Calculated properties

## Rb2Zn2AsP in P-6m2
an independent-particle absorption spectrum (r²SCAN+rVV10, shifted to HSE06's gap) results
birefringence at 589 nm: 1.115
refractive index at a wavelength of 589 nm: 3.11
calculated absorption onset offset E$_{onset}$ − E$_g$: 0.06 eV

## Mg6SbAsN2 in Fm-3m
DFT (r2SCAN) results
remark: without LO-TO splitting
maximum zone-center phonon frequency (no LO-TO splitting): 506 cm-1

## LaAgSb$_2$ (lanthanum silver antimonide) in P4/nmm
DFT (PBEsol) results
C$_{44}$: 39.30 GPa
Poisson's ratio (Hill): 0.284
aggregate compressional wave velocity V$_P$: 3.848 km/s
aggregate shear-wave velocity V$_S$: 2.114 km/s
Θ$_D$ (elastic): 238.4 K
experiment: Debye temperature = 260 K (layered tetragonal Sb-square-net structure, single crystal, calorimetric, relaxation calorimetry)

## Hg$_3$Te$_2$I$_2$ in I2$_1$3
DD-RSH-CAM with spin-orbit coupling results
calculated DD-RSH-CAM minimum direct gap minus fundamental gap: 0.00 eV

## CdI2-type GeTe$_2$
r²SCAN+rVV10 results
average volume per atom: 28.4 Å^3/atom

## RuAl in P-6m2
PET-MAD-S 1.6 (machine-learned potential) results
lowest Γ-point phonon frequency excluding acoustic modes (imaginary reported as negative): 208.0 cm-1

## hcp Lu
DFT (PBE) results
density ρ: 9.99 g/cc
energy relative to competing phases: 0 meV/atom
energy of cohesion: 4.17 eV per atom
total DOS at the Fermi energy: 1.71 per eV per atom
experiment: density = 9.7 g/cm³ (hcp), cohesive energy = 427.6 kJ/mol (atomisation enthalpy)

## ScGaN2 in P3m1, +2% biaxial strain in the (0001) plane
GW (G₀W₀@PBE) results
calculated lowest direct bandgap: 2.615 eV

## alpha-LiIO$_3$, N$_\text{O}$, 5.56% N-doped
HSE06@PBE results
remark: doubtful
calculated largest energy gap near the Fermi level: 2.123 eV
experiment: undoped LiIO3 (P63): band gap = 4.37 eV (298 K)

## Al$_3$SbAs$_2$ in P3m1
DFT (PBE) results
remark: doubtful
static relative permittivity: 12.7

## Cs4CuO3 in Cmcm
DFT (r2SCAN) results
E$_f$: -0.98 eV per atom

## TeI in C2/m
r²SCAN+D4 results
average volume per atom: 45.2 Å^3/atom
experiment: TeI (P-1): volume = 38.50 Å³/atom (diffraction)

## GaAl$_2$P$_3$ (gallium aluminum phosphide) in P3m1
PET-OMAD-S (machine-learned potential) results
average lattice thermal conductivity at 300 K: 43.08 W/(m·K)
basal-plane (⊥ c) lattice thermal conductivity at T = 300 K: 48.15 W/(m·K)
lattice thermal conductivity κ$_L$ along c at 300 K: 32.96 W/(m·K)
average κ$_L$ at 300 K (isotopically pure): 44.03 W/(m·K)

## Pr6Ni4O13 in Amm2
r²SCAN+U results
remark: 4f moments left out
magnetic moment per atom: 0.00 Bohr magnetons per atom

## wurtzite AlP
PBE0@PBE results
calculated E$_{gap}$: 3.35 eV
experiment: AlP (zincblende, F-43m): band gap = 2.43 eV (300 K, indirect)

## Sn$_3$S$_2$Se$_4$ in C2/m
PBE+D3(BJ) results
remark: doubtful
static relative permittivity: 19.5

## Mn$_6$VO$_8$ (manganese vanadium oxide) in P-42m
r²SCAN+U results
calculated smallest direct gap: 0.75 eV

## defect chalcopyrite CdGa$_2$S$_4$
DFT-LDA results
calculated E$_{gap}$: 2.10 eV
experiment: band gap = 3.44 eV (298 K, direct; nature of gap disputed, absorption)

## Ti$_2$RuAl intermetallic in Fm-3m
PET-OMat-S (machine-learned potential) results
remark: without LO-TO splitting
maximum zone-center phonon frequency (no LO-TO splitting): 334 cm-1

## ReCo$_2$Pd$_2$ intermetallic in I4/mmm, double counting: fixed, kelvin: 600
PBEsol+DMFT at 600 K with a fixed double counting, paramagnetic results
DMFT-calculated electronic gap of the paramagnet: 0.0 eV
m*/m$_{DFT}$ from DMFT: 1.8
Sommerfeld parameter γ per f.u. in dynamical mean-field theory (DMFT): 24.8 mJ/(mol K²)
largest screened local moment along one axis from paramagnetic DMFT: 0.7 μB
highest DMFT-calculated instantaneous local moment along the quantization axis: 1.61 μB

## NaKTeO4 in Pmc2_1
DFT (r2SCAN) results
ε$_{inf}$: 2.90
wavenumber of the lowest optical phonon at the Γ point: 71 cm-1
highest Γ-point phonon frequency including LO–TO splitting: 804 cm-1
wavenumber of the lowest infrared-active vibration: 130 cm-1
static birefringence: 1.69

## MgZnSn$_2$O$_6$ (magnesium zinc tin oxide) in R3
DFT-LDA results
conduction-band effective mass: 0.25 m₀

## Fe$_3$O$_2$(BO$_3$) in P2/m
r²SCAN+U results
remark: the magnetic order is undecided
max. atomic moment: 4.01 μB
saturation magnetization: 0.00 T
energetic preference for ferromagnetism over the lowest-lying alternative ordering: -50 meV per magnetic atom
experiment: Fe3O2(BO3) (low-temperature charge-ordered ludwigite, doubled c, Pnma): ordered moment = 2.74 μB (for Fe, 10 K, neutron powder diffraction)

## C in 400 nm of Ga15In21N36, doped to 1e17 cm⁻³
VASP (PBE+U) results
defect energy level relative to the valence band maximum: 0.6760 eV
open-circuit voltage: 0.974 V
PV efficiency: 8.63 %